DFT results

GGA-PBEsol run on ordered Cd₀.₂₅Zn₀.₇₅Te [#215] (remark: without LO-TO splitting) finished: highest zone-center phonon frequency = 177 cm-1
PET-OMat-S (machine-learned potential) run on wurtzite cadmium selenide [#186], -2% biaxial strain in the (10-10) plane (remark: without LO-TO splitting) finished: highest zone-center phonon frequency = 182 cm-1
vdW-DF3-opt1 run on KHI2 [I4/mcm], -1.5% biaxial strain in the (001) plane (remark: without LO-TO splitting) finished: highest zone-center phonon frequency = 866 cm-1
SevenNet-l3i5 (machine-learned potential) run on Hf₂TiCrN₄ [#25] (remark: without LO-TO splitting) finished: highest zone-center phonon frequency = 520 cm-1
r2SCAN+rVV10 run on InSnTe₃ [#12] (remark: without LO-TO splitting) finished: highest zone-center phonon frequency = 165 cm-1
MACE-MPA-0 (machine-learned potential) run on YNiHgGe₂ [#119], +2.25% biaxial strain in the (001) plane, other dimensions held (remark: without LO-TO splitting) finished: highest zone-center phonon frequency = 215 cm-1
GGA-PBEsol run on HfMoSn [I4/mmm] (remark: without LO-TO splitting) finished: highest zone-center phonon frequency = 236 cm-1
vdW-DF-cx run on KNaCdSnS₄ [#82] (remark: doubtful: it relaxed to a cell whose proportions differ from the given one's by over 8%; without LO-TO splitting) finished: highest zone-center phonon frequency = 344 cm-1
r2SCAN meta-GGA run on TmBi₂O₄Cl [#123] (remark: without LO-TO splitting) finished: highest zone-center phonon frequency = 562 cm-1
r2SCAN meta-GGA run on CuScSnSe₂S [#63] (remark: has imaginary modes; without LO-TO splitting) finished: highest zone-center phonon frequency = 271 cm-1
r2SCAN+rVV10 run on PbO (lead(II) oxide) [#62] (remark: without LO-TO splitting) finished: highest zone-center phonon frequency = 532 cm-1
SevenNet-0 (machine-learned potential) run on HfRuRhIn [#216] (remark: without LO-TO splitting) finished: highest zone-center phonon frequency = 166 cm-1
r2SCAN meta-GGA run on ordered Cd₀.₄Hg₀.₆S₀.₄Te₀.₆ [#160] (remark: without LO-TO splitting) finished: highest zone-center phonon frequency = 280 cm-1
HSE06 hybrid DFT run on SrCuAgGeS₃Se [#1], at 8 GPa (remark: without LO-TO splitting) finished: highest zone-center phonon frequency = 439 cm-1
SevenNet-0 (machine-learned potential) run on TaMoNiAl [#216] (remark: without LO-TO splitting) finished: highest zone-center phonon frequency = 259 cm-1
r2SCAN+rVV10 run on Tl₂HfSe₃ [#11] (remark: without LO-TO splitting) finished: highest zone-center phonon frequency = 200 cm-1
GGA-PBEsol run on Zr3AlS [Cmcm] (remark: without LO-TO splitting) finished: highest zone-center phonon frequency = 451 cm-1
r2SCAN+rVV10 run on BaAs [#189] (remark: without LO-TO splitting) finished: highest zone-center phonon frequency = 246 cm-1
PET-OMat-S (machine-learned potential) run on IrCu₁₁ [#12] (remark: without LO-TO splitting) finished: highest zone-center phonon frequency = 249 cm-1
MACE-MPA-0 (machine-learned potential) run on Al2CS [I-42d] (remark: without LO-TO splitting) finished: highest zone-center phonon frequency = 644 cm-1
r2SCAN meta-GGA run on Bi₂Ta₃S₆ [#193] (remark: without LO-TO splitting) finished: highest zone-center phonon frequency = 397 cm-1
rVV10 run on Hf₂PtS₃Se₃ [#156] (remark: without LO-TO splitting) finished: highest zone-center phonon frequency = 309 cm-1
PET-OMAD-S (machine-learned potential) run on HgCd2S2Se [I-4m2] (remark: without LO-TO splitting) finished: highest zone-center phonon frequency = 270 cm-1
r2SCAN+U run on Sr₂Mn(BO₃)₂ [#12] (remark: without LO-TO splitting) finished: highest zone-center phonon frequency = 1258 cm-1
PET-OMat-S (machine-learned potential) run on VWCN [#156] (remark: without LO-TO splitting) finished: highest zone-center phonon frequency = 713 cm-1
PBE+D3 run on YbVO₄ (ytterbium orthovanadate) [#141] (remark: without LO-TO splitting) finished: highest zone-center phonon frequency = 883 cm-1; vs experiment: highest zone-centre phonon = 901 cm⁻¹ (Raman)
r2SCAN meta-GGA run on SrZnTi2O6 [C2/c] (remark: without LO-TO splitting) finished: highest zone-center phonon frequency = 854 cm-1